Within r²SCAN+rVV10, fluorite CaF2 is found to have a volume of 13.2 Å³ per atom. Measurements on CaF2 (Fm-3m) find a volume of 13.59 Å³/atom (298 K, diffraction).
Within DFT (r2SCAN), CaIr6Ge3Si (P-6m2) is found to have a shear elastic modulus of 103 GPa, a modulus of elasticity in tension of 268 GPa, a Poisson ratio (ν) of 0.30, a mass density of 14.1 g cm⁻³, a bulk modulus B of 228 GPa and an A^U of 0.03.
Within DFT (r2SCAN), PrOBr (P4/nmm) is found to have a valence-band separation Ev1 − Ev2 of 0.00 eV.
Within DFT (r2SCAN), LiNbO3-type SnZnO3 (R3c) is found to have a F_vib including zero-point energy at 50 K of 64 meV/atom, a F_vib including zero-point energy at 100 K of 63 meV/atom, a F_vib including zero-point energy at 200 K of 53 meV/atom, a F_vib including zero-point energy at 298 K of 37 meV/atom, a F_vib including zero-point energy at 600 K of -51 meV/atom and a F_vib including zero-point energy at 1000 K of -224 meV/atom.
The (10-10) surface of Mo2K3Br9 (P6_3/m) (terminated by half a layer of KBr, with Br beneath) was studied in r²SCAN+U+rVV10, where its local moment on the molybdenum atoms nearest the surface equals 2.22 μ_B.
Ba2Te2O5 (Pm) was studied in DFT (r2SCAN), where its strongest infrared line wavenumber equals 631 cm^-1, its IIR of the strongest band equals 987 km/mol, its total infrared absorption intensity equals 4428 km/mol and its highest longitudinal-optic (LO) polar mode frequency equals 749 cm^-1.
The (001) surface of TiSi2O6 (P4_32_12) was studied in DFT (r2SCAN), where its surface energy γ equals 1.48 J/m².
BaIrInGe (P4/nmm) was studied in DFT (r2SCAN), where its Bader partial charge averaged over Ba sites equals 1.25 e, its Bader partial charge averaged over Ir sites equals -0.79 e, its Bader partial charge averaged over In sites equals -0.39 e and its Bader partial charge averaged over Ge sites equals -0.07 e.
NaPb2IrO6 (R3) was studied in DFT (r2SCAN), where its ρλ along the worst axis equals 343 ×10⁻¹⁶ Ω m².
Within DFT (r2SCAN), ScCsO2 (I-42d) is found to have a shear elastic modulus of 18 GPa and a modulus of elasticity in tension of 48 GPa.
Within r²SCAN with HSE06 band edges, chlorine replacing oxygen (ClO) in monoclinic Ga2O3 (4i Wyckoff site with reduced coordinates (0.16, 0, 0.61)) (remark: further charges may be stable) is found to have a (+/0) donor level below the conduction band of 0.03 eV.
Within r²SCAN with HSE06 band edges, nickel replacing magnesium (NiMg) in schafarzikite-type MgSb2O4 is found to have an unpaired electron count at charge +1 of 1 and an unpaired electron count at charge 0 of 2.
Imma BaAg2(112) on Pnma LaYO3(001) was studied in r²SCAN+rVV10, where its minimum atom–atom distance between film and substrate equals 2.56 Å and its interface dipole Δ equals 0.478 eV.
Within r²SCAN shifted to the HSE06 gap, moganite-type AlPO4 is found to have an energy at which direct absorption first reaches 1 per micrometre of 9.07 eV, a calculated onset–gap separation (E_onset − E_gap) of 1.36 eV, an energy at which direct absorption first reaches 10 per micrometre of 9.59 eV, an α at 589 nm (direct transitions only) of 0.00 per μm and an ideal solar conversion efficiency of a 0.5 micron thick PV cell without phonon-assisted absorption of 0.0 %.
C26H38N6S2 (P-1) was studied in r²SCAN+rVV10, where its elastic constant C45 equals 0.3 GPa, its elastic constant C46 equals -0.2 GPa and its elastic constant C56 equals 2.9 GPa.
Within DFT (r2SCAN), Pb5S2SeTe2 (I4mm) is found to have a volume of 31.2 Å³ per atom.